DFT results

When Cd5(BO3)3F (space group Cm) is calculated with DFT-r2SCAN, the ⟨q_Bader⟩(Cd) is 1.39 e, the ⟨q_Bader⟩(B) is 2.41 e, the ⟨q_Bader⟩(O) is -1.49 e and the ⟨q_Bader⟩(F) is -0.78 e.
We ran DFT-r2SCAN on a complex of a substitutional Ti impurity at the Si site and an interstitial N atom (Ti_Si–N_i) in 4H-silicon carbide (space group P63mc) (remark: Ti_Si–N_i can rearrange into a lower defect) and found that its transition level ε(2+/+) measured from the VBM is 0.02 eV, its transition level ε(+/0) measured from the VBM is 0.32 eV and its transition level ε(0/-) measured from the VBM is 1.08 eV.
When the (10-10) surface of URhIn (space group P-62m) (ending in half a plane of URhIn over In) is calculated with DFT-r2SCAN, the work function Φ is 3.43 eV.
When CuNi3O4 (space group Cmmm) is calculated with r2SCAN+U, the formation energy per atom is -1.09 eV per atom.
When CAuClSe (space group Cmcm) (-1.5% biaxial strain in the (010) plane) is calculated with r2SCAN+D3(BJ), the orientationally averaged effective hole mass (harmonic average) is 1.126 m0.
We ran N12 on a neutral Ca-on-Al antisite defect (Ca_Al) in CaPt2AlGe (space group P4/nmm) (30-atom supercell) and found that its density of states within about 0.4 eV of the Fermi energy is 0.515 states/eV per atom.
When Ti3Fe2 (space group P4/mmm) is calculated with DFT-r2SCAN, the resistivity × MFP, worst axis is 33.5 ×10⁻¹⁶ Ω m².
When RbNdSi(CN2)4 (space group I-4) is calculated with r2SCAN shifted to the HSE06 gap, the long-wavelength limit of the optical refractive index n_∞ is 1.78, the ion-clamped dielectric constant is 3.19, the real refractive index (589 nm) is 1.82, the Δn (long-wavelength limit) is 0.239, the birefringence at a wavelength of 589 nm is 0.261 and the ν_d is 31.
When CdHgZn6Te8 (space group Cm) (+3% uniaxial strain along [010]) is calculated with DFT-r2SCAN, the maximum first-shell bond length around cadmium is 2.822 Å and the ⟨ε_⊥⟩ is -0.860 %.
When post-perovskite calcium iridate is calculated with HSEsol, the magnetic moment is 0.20 μB/atom. Measurements on it find a saturation moment per atom of 0.008 μB (polycrystal, 5 K, SQUID magnetometry).
We ran DFT-r2SCAN on Hf2GaGe3 (space group Amm2) and found that its ⟨q_Bader⟩(Hf) is 1.46 e, its ⟨q_Bader⟩(Ga) is -0.24 e and its ⟨q_Bader⟩(Ge) is -0.89 e.
When Ba4Ge2O (space group P21/m) is calculated with DFT-r2SCAN, the D(E_F) is 0.17 per eV per atom.
When ZrTa3C4 (space group C2/m) (uniaxial [100] strain of -0.8%) is calculated with DFT-PBEsol, the density of states within about 0.2 eV of the Fermi energy is 0.295 states/eV per atom, the strain energy is 1.036 meV per atom and the σ (uniaxial, tension positive) is -3.652 GPa.
When Ca3GeSe3S (space group I-4) is calculated with r2SCAN+rVV10, the formation energy per atom is -1.82 eV per atom.
When Mo2Rh (space group I4/mmm) is calculated with DFT-r2SCAN, the atomic volume is 15.0 Å³ per atom.
When Hg2CdTe2S (space group Cmc21) is calculated with r2SCAN+rVV10, the formation energy per atom is -0.31 eV per atom.
When beta-Zr2N2S is calculated with r2SCAN's bands fitted to HSE06's (with spin-orbit coupling), the HSE06+SOC band gap of the bands used is 1.42 eV.
We ran DFT-r2SCAN on AcHgIO6 (space group P312) and found that its calculated E_gap is 2.06 eV.
We ran DFT-r2SCAN on Pm3Al (space group P63/mmc) (remark: 4f moments left out; the magnetic order is undecided) and found that its magnetic moment is 0.07 μB/atom.
We ran DFT-HSE06 on the O vacancy (V_O) in La4SiO8 (space group Pnma) (Wyckoff position 8d at (0.0, 0.51, 0.26)) and found that its transition level ε(-/2-) measured from the VBM is 5.53 eV and its transition level ε(-/2-) measured down from the CBM is 0.17 eV.
We ran DFT-HSE06 on Lu2ZnIn (space group I4/mmm) and found that its calculated E_gap is 0.00 eV.
When Li on Zn's site next to a vacancy of Zn in wurtzite ZnO (space group P63mc) is calculated with DFT-r2SCAN, the lowest energy found at a separation of 4.56 Å relative to the nearest-neighbor pair (charge state -3) is -0.30 eV.
We ran DFT-r2SCAN on GdAg2Zn3 (space group P6/mmm) and found that its magnetic moment is 0.00 μB/atom.
When Ag2ScInS4 (space group I-4) (for T = 300 K) is calculated with DFT-r2SCAN, the lattice contribution to the thermal conductivity parallel to a is 0.62 W/mK, the lattice thermal conductivity along the b axis is 0.62 W/mK and the κ_L along c is 0.54 W/mK.
We ran DFT-r2SCAN on Mn8N (space group I4/mmm) and found that its atomic volume is 13.6 Å³ per atom.
We ran PET-MAD-S 1.6 (machine-learned potential) on Mg4Pd3In (space group P4/mmm) (uniaxial [001] strain of +1.2%) and found that its atomic volume is 17.0 Å³ per atom.
When ZrTi2B6 (space group R-3m) is calculated with PET-OMat-S (machine-learned potential), the softest optical mode frequency at q = 0 (negative if unstable) is 274.9 1/cm.
When CeNi(BO3)2 (space group R-3) is calculated with DFT-HSE06, the calculated E_gap is 2.96 eV.
When Ga3BP4 (space group I-42m) (Fmm2 order) is calculated with GFN1-xTB (tight binding), the atomic volume is 19.6 Å³ per atom.
We ran r2SCAN+rVV10 on Sc4Al4O11 (space group P1) and found that its atomic volume is 9.7 Å³ per atom.
When Cs10Te4S (space group I4/m) is calculated with r2SCAN+rVV10, the atomic volume is 54.8 Å³ per atom.
When n-type carriers in CuBe2GaTe4 (space group I-42m) is calculated with HSE06 with spin–orbit coupling, the S (300 K, doping 1e+18 cm⁻³) is -355 μV K⁻¹, the S (300 K, doping 1e+19 cm⁻³) is -170 μV K⁻¹ and the S (300 K, doping 1e+20 cm⁻³) is -51 μV K⁻¹.